{"formula": "InSiSe3", "sg": "P-31m", "case": "N on Se's site", "xc": "HSE06", "transition level above valence band (+1/-1) [eV]": 1.18, "transition level below conduction band (+1/-1) [eV]": 0.46}
{"formula": "a-In15.3Sn13.4Ga8.6O62.7", "xc": "r²SCAN+rVV10", "remark": "a learned potential made the glass", "harmonic heat capacity (100 K) [J/(g K)]": 0.166, "harmonic heat capacity (150 K) [J/(g K)]": 0.245, "harmonic heat capacity (200 K) [J/(g K)]": 0.307, "harmonic heat capacity (250 K) [J/(g K)]": 0.352, "harmonic heat capacity (300 K) [J/(g K)]": 0.386, "harmonic heat capacity (400 K) [J/(g K)]": 0.428}
{"formula": "Co2Ta2Mg", "sg": "P4/mbm, no. 127", "xc": "r2SCAN", "colour CIELAB (L*)": 77, "colour CIELAB (a*)": 1, "colour CIELAB (b*)": -1, "colour CIELAB (C*)": 2}
{"formula": "LaMg4Pt", "sg": "Pmma", "xc": "r2SCAN", "states at the Fermi level [per eV per atom]": 0.69}
{"formula": "ZnCdGe2As4", "sg": "I-4, no. 82", "xc": "r2SCAN", "highest phonon frequency [cm-1]": 276, "highest longitudinal phonon frequency at gamma [cm-1]": 276, "mean phonon frequency [cm-1]": 166, "Debye temperature of the mean phonon frequency [K]": 318, "widest phonon gap [cm-1]": 13, "zero point energy [meV/atom]": 30.9}
{"formula": "Ba2O5I", "sg": "C2", "xc": "r²SCAN+D3(BJ)-ATM", "volume [Å³/atom]": 20.8}
{"formula": "rock-salt InP", "experiment": "InP (F-43m): volume 25.41 Å³/atom (diffraction)", "xc": "HSE06", "volume [Å³/atom]": 20.6}
{"formula": "Heusler GaRu2V", "xc": "HSE06", "lowest optical phonon at the zone centre (negative if imaginary) [cm⁻¹]": 201.9}
{"formula": "HgK2GeTe4", "sg": "I-42m, no. 121", "xc": "r²SCAN+rVV10", "electron density of states mass [m_e]": 0.27, "effective density of conduction states at 300 K [per cm³]": 3.5e+18, "distance to the next conduction band [eV]": 2.52, "hole mass [m_e]": 0.79, "hole density of states mass [m_e]": 2.3, "effective density of valence states at 300 K [per cm³]": 8.6e+19}
{"formula": "InAuAg2", "sg": "F-43m, no. 216", "xc": "PET-MAD-S 1.6 (machine-learned potential)", "formation energy [eV/atom]": -0.09}
{"formula": "C4H8N12S6", "sg": "P21/c", "xc": "HSEsol+SOC", "calculated smallest direct gap [eV]": 1.141}
{"formula": "YCsGeCl6", "sg": "P312, no. 149", "xc": "r²SCAN+rVV10", "hole mass (in the ab plane) [m_e]": 13}
{"formula": "a-InGeTe (atomic ratio In:Ge:Te = 17:40:43)", "xc": "r²SCAN+rVV10", "remark": "a learned potential made the glass", "harmonic heat capacity (100 K) [J/(g K)]": 0.189, "harmonic heat capacity (150 K) [J/(g K)]": 0.214, "harmonic heat capacity (200 K) [J/(g K)]": 0.225, "harmonic heat capacity (250 K) [J/(g K)]": 0.230, "harmonic heat capacity (300 K) [J/(g K)]": 0.234, "harmonic heat capacity (400 K) [J/(g K)]": 0.237}
{"formula": "amorphous SiO2/HfO2 with an oxide layer of 50% Lu and 50% Th", "xc": "r2SCAN", "remark": "a learned potential made the glass", "added thickness [Å]": 2.80, "energy per cation from its crystalline oxide [eV]": 0.341}
{"formula": "Sn2NaKO3", "sg": "P213, no. 198", "xc": "r²SCAN+rVV10", "formation energy [eV/atom]": -1.58}
{"formula": "MoZrP", "sg": "P-62m, no. 189", "xc": "r2SCAN", "plasma frequency [eV]": 2.33, "rms Fermi velocity [×10⁵ m/s]": 2.94, "resistivity times mean free path [×10⁻¹⁶ Ω m²]": 28.9, "lowest plasma frequency [eV]": 1.91, "highest plasma frequency [eV]": 2.99, "resistivity times mean free path along best axis [×10⁻¹⁶ Ω m²]": 18.0}
{"formula": "AuSn3Sb2", "sg": "Immm", "xc": "r²SCAN+rVV10", "reflectance (450 nm) [%]": 80, "reflectance (550 nm) [%]": 80, "reflectance (633 nm) [%]": 82, "reflectance (650 nm) [%]": 82}
{"formula": "ScAu4", "sg": "C2/m", "xc": "HSE06", "calculated band gap [eV]": 0.00}
{"formula": "beta-Bi2O3", "case": "nitrogen-on-oxygen substitution, crystallographic site 4d, (x, y, z) = (0, 0.5, 0.4)", "xc": "r²SCAN with HSE06 band edges", "emission width at 300 K (electron capture at charge 0) [eV]": 0.45}
{"formula": "SmOBr", "sg": "P4/nmm", "xc": "r²SCAN+rVV10", "rms displacement at 298 K (Sm, c) [Å]": 0.110, "rms displacement at 298 K (Sm, perpendicular to c) [Å]": 0.070, "rms displacement at 298 K (O, c) [Å]": 0.118, "rms displacement at 298 K (O, perpendicular to c) [Å]": 0.072, "rms displacement at 298 K (Br, c) [Å]": 0.114, "rms displacement at 298 K (Br, perpendicular to c) [Å]": 0.110}
{"formula": "NbTaCaBaO6", "sg": "F-43m, no. 216", "case": "+3% strain applied along the [001] axis", "xc": "SOGGA", "volume [Å³/atom]": 13.3}
{"formula": "Cmcm CaAg(010) on Fm-3m ZrO2(111)", "xc": "r²SCAN+rVV10", "shortest distance across [Å]": 2.17, "interface dipole [eV]": -0.51}
{"formula": "AgKO", "sg": "I4/mmm, no. 139", "case": "silver interstitial, optimal growth conditions for forming the defect", "xc": "r²SCAN with HSE06 band edges", "formation energy with Fermi level in mid gap [eV]": 1.46}
{"formula": "SnVMoS6", "sg": "P3m1", "case": "at 4 GPa", "xc": "PBEsol+DMFT", "largest lasting moment of a d shell in the paramagnet [μB]": 0.661, "largest instantaneous moment of a d shell [μB]": 1.879, "mass enhancement of the quasiparticles": 1.528}